Crystal & Space group & System & Method & Remark & Result & experiment \\
\hline
RaMg2As2 & P-3m1 & - & r²SCAN+rVV10 & - & V_zz(Ra) -15.9 ×10²¹ V/m²; radium electric field gradient (EFG) asymmetry parameter 0.00; V_zz(Mg) -0.009 ×10²¹ V/m²; magnesium electric field gradient (EFG) asymmetry parameter 0.00; unsigned quadrupole coupling constant (QCC) of Mg 0.044 MHz; highest pure quadrupole resonance frequency of magnesium 0.013 MHz & - \\
TiNiPd3 & C2/m & - & DFT (r2SCAN) & - & optical absorption per unit volume of a small spherical particle in water between 400 and 700 nm 9.2 μm²/μm³; optical absorption per unit volume of a small spherical particle in water between 700 and 1350 nm 3.5 μm²/μm³ & - \\
SrO6Cl2 & Fdd2 & S substituting for Cl, 1-in-8 replacement & DFT (r2SCAN) & - & length of lattice vector a 11.55 Å; cell length b 12.56 Å; c lattice constant 7.457 Å; mean distance between the dopant and its 3 nearest neighbours 1.471 Å; change in average atomic volume 0.236 % & - \\
Mo9Pt2Ag & P2/m & W substituting for Mo (site 2 of 4), 1-in-18 replacement & DFT (PBEsol) & - & substitutional energy 0.13 eV & - \\
MgBeSi2P4 & I-4 & - & DFT (r2SCAN) & signs depend on the cell's orientation & piezo coefficient d14 -0.2 pC/N; piezo coefficient d15 0.9 pC/N; piezo coefficient d31 0.2 pC/N; piezo coefficient d36 -0.3 pC/N & - \\
Li3ErAs2 & P-3m1 & - & DFT (r2SCAN) & 4f levels left out & E above hull 0.0 meV/atom; density 5.47 g/cm³ & - \\
VMoS2Se2 & R3m & -2.4% biaxial strain parallel to (0001) & r²SCAN+D3(BJ) & - & computed bandgap 0.00 eV & - \\
Ni6Ir & C2/m & - & DFT (r2SCAN) & - & max. atomic moment 0.86 μB; spontaneous magnetization 0.80 T; absolute DOS spin polarization at E_F 71 %; energy of the lowest non-ferromagnetic order relative to the ferromagnetic state 60 meV per magnetic atom & - \\
Ca3Th2ZrP6 & C2/m & - & DFT (r2SCAN) & - & m_e* along b 0.23 m₀; m_e* at 9° from [101] 0.24 m₀; m_e* at 9° from [10−1] 0.34 m₀ & - \\
Sc4GeTe2S & P2/m & - & DFT (r2SCAN) & metallic, and in good metals electrons carry most of the heat & bulk modulus divided by modulus of rigidity 1.51; longitudinal sound velocity 5.39 km/s; transverse sound velocity 3.20 km/s; mean sound speed 3.54 km/s; θ_Debye 375 K; theoretical minimum κ_L 0.83 W m-1 K-1 & - \\
SnB2VO6 & R-3 & - & DFT (PBEsol) & - & average DOS within approximately ±0.2 eV of the Fermi level 0.511 states/eV per atom; spin polarization P close to the Fermi level 100 %; largest local spin magnetic moment μ_spin 0.852 μB & - \\
NbIrSi & F-43m & - & PBEsol+DMFT & - & highest long-lived on-site d-electron moment in the paramagnetic (PM) phase 0.047 μB; largest unscreened (instantaneous) d-shell local moment 1.682 μB & - \\
Y2Rh3Pt & R-3m & - & DFT (r2SCAN) & - & bulk modulus B_0 171 GPa & - \\
Pb2Hg2Se3Te & P3m1 & - & DFT (PBEsol) & without LO-TO splitting & ω_max(Γ) 153 cm⁻¹ & - \\
Co2Si(P2O7)2 & C2/c & - & r²SCAN+U & - & V/N 11.9 Å³ per atom & volume 11.89 Å³/atom (293 K, diffraction) \\
Tl3OsF8 & P63mc & - & hybrid DFT (HSE06) & - & computed smallest direct gap 1.69 eV & - \\